Calculated properties

LiScTeS$_4$ in Imma was studied in r²SCAN, where its energy above the convex hull equals 42 meV atom⁻¹, its E$_{coh}$ equals 3.93 eV/atom, its volumetric mass density equals 3.26 g/cm³ and its DFT+SOC formation energy equals -1.108 eV/atom.
Within v2-sregTM, Ta2NiS4 in P-3m1 is found to have a total magnetic moment per atom of 0.18 μB/atom.
Within r²SCAN+rVV10, the Al(111)/PdF$_4$(100) interface (remark: this method failed a lab check: work of separation) is found to have a work of separation of 2.55 J/m^2.
Within r²SCAN, Ag$_3$Au$_4$Ga$_2$ in C2/m is found to have a reflectance at 450 nm of 64 %, a reflectance at 550 nm of 75 %, a reflectance at 633 nm of 81 % and a reflectance at 650 nm of 82 %.
BaMo(AsO4)2 in P-3 was studied in r²SCAN+U, where its pressure coefficient of the band gap dE_g/dP equals 24.7 meV/GPa, its computed derivative of the band gap with respect to ln V equals -1.18 eV, its computed volume deformation potential of the minimum direct band gap equals -0.61 eV, its normalized volume derivative of the magnetic moment, (V/M)(dM/dV) equals 0.03 and its modulus of hydrostatic compression equals 47.9 GPa.
Within HSE12s, CuNbO3 in P21/c (-2% biaxial strain in the (001) plane) is found to have a computed E$_g$^dir of 2.181 eV and a median optical transition energy of 6.652 eV. Experiment gives unstrained CuNbO3 (C2/m) a smallest direct gap of 2.09 eV (powder, diffuse reflectance).
WOBr$_2$I$_2$ in P1 was studied in HSE06, where its computed band gap equals 0.87 eV.
CsMn$_2$SbCl$_8$ in R32 was studied in r²SCAN+U+rVV10, where its energy above the convex hull equals 134 meV atom⁻¹, its volumetric mass density equals 3.16 g/cm³ and its DFT+SOC formation energy equals -1.435 eV/atom.
Within r²SCAN, CuP$_3$O$_9$ in Cc is found to have a computed E$_g$ of the non-polar reference phase of 1.18 eV.
Within HSE06 with spin–orbit coupling, valence-band holes in β-copper monoiodide in P$\bar{3}$m1 is found to have a S (300 K, doping 1e+18 cm⁻³) of 449 uV/K, a S (300 K, doping 1e+19 cm⁻³) of 256 uV/K, a S (300 K, doping 1e+20 cm⁻³) of 99 uV/K and a S (300 K, doping 1e+21 cm⁻³) of 41 uV/K.
Ni$_5$CuGe$_3$ in P6$_3$/mcm was studied in r²SCAN, where its width of the hyperbolic region equals 0.00 eV and its average imaginary part of the interband relative permittivity (800–2500 nm) equals 27.
Within r²SCAN+U, GaTi$_3$O$_6$ in Pmn2$_1$ is found to have a volumetric mass density of 4.42 g/cm³, a decomposition energy (negative if stable) of 35 meV atom⁻¹ and a DOS(E$_F$) of 0.08 per eV per atom.
PdO$_2$F$_2$ in P$\bar{1}$ (pressurized to 1 GPa) was studied in r²SCAN+D3(BJ), where its computed E$_g$^dir equals 1.210 eV.
Within r²SCAN, LiSr$_2$Pt$_2$Al in Ibam is found to have a volume-specific absorption cross-section σ$_{abs}$/V of a small sphere in H₂O (400–700 nm) of 27 μm²/μm³ and a volume-specific absorption cross-section σ$_{abs}$/V of a small sphere in H₂O (700–1350 nm) of 5.1 μm²/μm³.
Holes in AgInO(SeO4) in C2/c was studied in r²SCAN with spin–orbit coupling (remark: The undoped crystal's own electrons and holes change the coefficient by 10 μV/K or more up to 10¹⁹ per cm³ at 900 K, and the second set's often at heavier doping and lower temperature too. Those values, of which some even have their sign reversed, hang on the gap, and on giving electrons and holes the same relaxation time. r2SCAN usually makes a gap too narrow. HSE06 gives these bands a gap of 2.26 eV), where its S (300 K, doping 1e+18 cm⁻³) equals 658 uV/K, its S (300 K, doping 1e+19 cm⁻³) equals 460 uV/K, its S (300 K, doping 1e+20 cm⁻³) equals 265 uV/K and its S (300 K, doping 1e+21 cm⁻³) equals 94 uV/K.
Within SevenNet-l3i5 (machine-learned potential), RbAg$_2$H$_2$F in I4/mmm is found to have a volume per atom of 15.9 Å3/atom.